DFT results

Calculations on cubic BAs in F-43m with GFN1-xTB (tight binding) yield a G$_{VRH}$ of 128.7 GPa, a Young's modulus E in the Hill approximation of 303.6 GPa, a second-order elastic constant C$_{11}$ of 289.4 GPa, a second-order elastic constant C$_{12}$ of 92.40 GPa and a second-order elastic constant C$_{44}$ of 153.9 GPa. As measured, it has a shear modulus of 128 GPa (zincblende, single crystal, averaged), a Young's modulus of 388 GPa (cubic, single crystal), a C11 of 285 GPa (zinc blende, single crystal, surface acoustic waves and picosecond ultrasonics), a C12 of 79.5 GPa (zinc blende, single crystal, from C11 and literature bulk modulus) and a C44 of 149 GPa (cubic, single crystal, 298 K).

Calculations on Sr$_2$InTaO$_6$ in C2/m with r²SCAN yield a volume per atom of 13.4 Å3/atom. In experiments on it, the volume is 13.61 Å³/atom (diffraction).

With r²SCAN, we obtain for D019 MoCo$_3$ a volume per atom of 11.5 Å3/atom. When it is measured, the volume is 11.69 Å³/atom (diffraction).

Calculations on galena (lead sulfide) in Fm$\bar{3}$m with GGA-PBE yield a B$_0$ of 53 GPa. Experimentally, PbS (Fm-3m) has a bulk modulus of 52.9 GPa.

Calculations on 4H-SiC:Mg,Sn ([Mg] = 10^19.5 cm⁻³, [Sn] = 10^19.5 cm⁻³, growth temperature 2175 °C, anion share 1) with VASP (PBEsol) yield an acceptor transition level relative to the VBM of 0.303 eV and a dopant chemical potential relative to saturation of 1.26 eV.

With r²SCAN, we obtain for lithium orthotellurate in R$\bar{3}$ a ρ$_{calc}$ of 3.52 g/cc, a decomposition energy ΔE$_d$ (compound minus competing phases) of -37 meV atom⁻¹ and a cohesion energy of 4.17 eV atom⁻¹.

Calculations on Li2AgSn in F-43m with PET-OMAD-S (machine-learned potential) yield a G$_{VRH}$ of 22.21 GPa, a Young's modulus E in the Hill approximation of 58.35 GPa, a second-order elastic constant C$_{11}$ of 61.35 GPa, a second-order elastic constant C$_{12}$ of 47.50 GPa, a second-order elastic constant C$_{44}$ of 45.91 GPa and a polycrystalline Poisson's ratio ν (Hill average) of 0.313.

With r²SCAN, we obtain for B2 rhodium aluminide a bulk resistivity at room temperature of 4.2 micro-ohm cm.

Calculations on CsLi$_3$Cl$_4$ in P$\bar{6}$2c with r²SCAN yield a calculated electronic band gap of 5.60 eV.

With HSE, we obtain for alpha-rubidium azide a calculated minimum direct band gap of 5.54 eV.

Calculations on cadmium germanium nitride in R3m with PET-OMAD-S (machine-learned potential) yield a lowest q = 0 optical phonon frequency ν$_{opt}$ (minus sign if imaginary) of 81.98 cm⁻¹.

With r²SCAN, we obtain for silver perrhenate in Cmcm a decomposition energy ΔE$_d$ (compound minus competing phases) of 23 meV atom⁻¹.

With r²SCAN, we obtain for aluminum arsenate in I$\bar{4}$ a ρ$_{calc}$ of 2.82 g/cc and a decomposition energy ΔE$_d$ (compound minus competing phases) of 13 meV atom⁻¹. As measured, AlAsO4 (trigonal, P3121) has a density of 3.25 g/cm³ (298 K).

With PET-OMAD-S (machine-learned potential), we obtain for rock-salt scandium monosulfide in Fm$\bar{3}$m (pressure: 5 GPa) a B$_0$ of 126 GPa.

Calculations on NaMg$_2$Zr$_2$C in P$\bar{3}$m1 with r²SCAN yield a net magnetic moment μ of 0.00 Bohr magnetons per atom.

Calculations on SrLaFeO4 in P4/mmm with r2SCAN+U yield a ρ$_{calc}$ of 5.92 g/cc.

Calculations on a sheet of 1T-HfS2 in P-3m1 (3 layers) with PBE+D3(BJ) yield a cleaving energy of 0.43 J m-2.

Calculations on sodium in Im$\bar{3}$m (pressure: 6 GPa) with GGA-PBEsol (remark: doubtful) yield an average linear CTE at 300 K of 16.13 ×10⁻⁶ K⁻¹ and a Gruneisen gamma at 300 K of 0.804. Measurements on Na (Im-3m) at ambient pressure find a linear thermal expansion coefficient of 71 10⁻⁶/K (298 K, CRC Handbook value) and a Grüneisen parameter of 1.25 (293 K, from expansion).

Calculations on cubic CuAcO3 in Pm-3m with GGA-PBEsol yield a ρ$_{calc}$ of 9.56 g/cc and a DOS at E$_F$ of 0.24 per eV per atom.

With GGA-PBEsol, we obtain for TaWCu$_2$ in Fm$\bar{3}$m a volume per atom of 14.0 Å3/atom.

Calculations on Al substituting for Si (site 2 of 2) in alpha-Si3N4 in P31c (1 in 12) with GGA-PBE yield a unit cell dimension a of 7.890 Å, a unit-cell edge length c of 5.654 Å, a ⟨d⟩ from the doped site to its 4 NNs of 1.844 Å and a relative change in volume per atom of 1.730 %.

Calculations on Pt2Si in I4/mmm (at 2 GPa) with GGA-PBEsol yield a product of resistivity and electron mean free path in the ab plane of 17.42 10⁻¹⁶ Ω m² and a product of resistivity and electron mean free path along the c direction of 6.203 10⁻¹⁶ Ω m².

Calculations on LiMgTl$_2$ in Fm$\bar{3}$m with GGA-PBEsol yield a net magnetic moment μ of 0.00 Bohr magnetons per atom.

With r2SCAN+U, we obtain for Co2Pt3O8 in R-3m a ρ$_{calc}$ of 9.10 g/cc and a decomposition energy ΔE$_d$ (compound minus competing phases) of 132 meV atom⁻¹.